Formula	Symmetry	System	Method	V/N [Å^3/atom]	measured
BaCoSb$_2$	Cmcm	-	r²SCAN+rVV10	26.0	-
Ca2InBiSb	P21/m	-	r²SCAN+rVV10	30.6	-
Hf$_2$SnS$_4$Se$_2$	P3m1	-	MACE-MPA-0+D3(BJ) (machine-learned potential)	22.8	-
Lu2Te4O11	C2/c	-	r2SCAN meta-GGA	14.1	volume 13.98 Å³/atom (293 K, diffraction)
NaLiMn$_2$F$_6$	R3	-	r²SCAN+U	12.1	-
V$_3$Mo$_5$	Im$\bar{3}$m	-	r2SCAN meta-GGA	14.7	-
delafossite AgAlO$_2$	R$\bar{3}$m	-	DFT (PBEsol)	11.0	AgAlO2 (P63/mmc): volume 11.09 Å³/atom (diffraction)
TaNb$_5$Mo$_6$	Immm	-	r2SCAN meta-GGA	16.7	-
BaSr$_2$La$_4$O$_9$	R3	-	MACE-MPA-0 (machine-learned potential)	19.2	-
MnAlB	C2/m	-	HSE12s	10.0	-
HfMoGe	Pnma	+0.5% equibiaxial strain in (010)	HSE06 hybrid DFT	17.1	-
Al$_3$GaN$_4$	Amm2	-	DFT-LDA	10.9	-
Co$_5$(P$_2$O$_7$)$_4$	P$\bar{1}$	-	r²SCAN+U	13.3	-
Ta$_{24}$Os$_5$Au$_3$	Im$\bar{3}$	-	r2SCAN meta-GGA	17.2	-
ZnGa2GeN4	I-42m	-	DFT (PBEsol)	11.3	-
RbGaSi₇P₂	#11	-	HSE06 hybrid DFT	21.6	-